Calculated properties

compound  space group  case  theory  remark  result  experimental value
layered LiNbO$_{2}$  -  -  r2SCAN  -  average surface energy γ$_{avg}$ of the Wulff particle 1.60 J/m^2; dominant facet family's share of the equilibrium crystal shape (ECS) area 40 %; flatness of the equilibrium crystal shape 1.5; Wulff shape elongation 1; equilibrium morphology sphericity 0.87; 5 nm particle formation energy -2.476 eV per atom  -
junction between In$_{0.9375}$Al$_{0.0625}$As$_{0.6875}$P$_{0.3125}$ and InAs$_{0.5}$P$_{0.5}$ on AlP$_{0.25}$Sb$_{0.75}$(001)  -  -  HSE06 with spin–orbit coupling  -  conduction band discontinuity ΔE$_{c}$ (positive if higher in the second layer) 0.00189 eV; valence band discontinuity ΔE$_{v}$ (positive if higher in the first layer) 0.0589 eV; theoretical band gap E$_{g}$ of the first layer 0.749 eV; theoretical band gap E$_{g}$ of the second layer 0.810 eV  -
hexagonal ScZr  P-6m2, hexagonal  -  r2SCAN  -  enthalpy of formation 0.03 eV per atom  -
cubic K$_{2}$PRb  Fm-3m, cubic  -  DD-RSH-CAM  -  theoretical lowest direct band-gap energy E$_{dir}$ 1.824 eV  -
orthorhombic Ga$_{5}$Zr$_{3}$  Cmcm, orthorhombic  -  r2SCAN  -  atomic volume 17.7 Å³ per atom  -
Ti2CCl2  R-3m  -  r²SCAN+rVV10  -  minimum Ti–C interatomic distance 2.15 angstrom; minimum Ti–Cl interatomic distance 2.50 angstrom  -
monoclinic FeGa$_{2}$Y$_{8}$  C2/m, monoclinic  (110) slab, 9.5 Å film  r²SCAN+rVV10  -  density of states within about 0.2 eV of the Fermi energy 1.101 states/eV per atom  -
orthorhombic O$_{4}$SiZn$_{2}$  Pbca, orthorhombic  -  HSE06  -  theoretical lowest direct bandgap 4.65 eV; theoretical E$_{g}$ (with SOC) 4.65 eV  O4SiZn2 (willemite, R-3): band gap = 5.4 eV
N  C2/c  at 2 GPa  HISS  -  theoretical lowest direct band-gap energy E$_{dir}$ 10.46 eV  N2 (Pa-3): optical gap = 8.5 eV (film, 6 K, VUV absorption)
Sc2RhSn  P4/mmm  -  r2SCAN  -  minimum Sc–Rh interatomic distance 2.79 angstrom; minimum Sc–Sn interatomic distance 3.16 angstrom  -
rhombohedral AlNTi$_{2}$  R3m, rhombohedral  -  r2SCAN  -  D(E$_{F}$) 0.43 per eV per atom  -
cubic LaNiSb  F-43m, cubic  -  PET-OMat-S (machine-learned potential)  doubtful  lattice thermal conductivity (κ$_{xx}$ + κ$_{yy}$ + κ$_{zz}$)/3 at 300 K 1.720 W/mK; direction-averaged lattice contribution to the thermal conductivity at 300 K with every element isotopically pure 1.726 W/mK  -
monoclinic CuO$_{6}$PtW  Pc, monoclinic  -  r2SCAN  -  total magnetic moment per atom 0.00 μB/atom  -
Cs2MnF5  P4/mmm  -  r²SCAN+U  -  T$_{MF}$ 145 K; θ$_{CW}$ -147 K; total magnon bandwidth W$_{mag}$ 19 meV; maximum magnon velocity 12 km/s; slowest magnon speed 0.45 km/s  Cs2MnF5 (phase not stated): Curie-Weiss temperature = -345 K (magnetic susceptibility)
Rh2CuZn  P4/mmm  -  r2SCAN  -  μ$_{0M}$ 0.21 T; electron spin polarisation at ε$_{F}$ -23 %  -
cubic CdS$_{4}$Zn$_{3}$  P-43m, cubic  valence-band holes  r²SCAN with spin–orbit coupling  -  maximum PF/τ at 300 K 18 ×10¹⁰ W/(m K² s); maximum PF/τ at 600 K 51 ×10¹⁰ W/(m K² s); maximum PF/τ at 900 K 88 ×10¹⁰ W/(m K² s)  -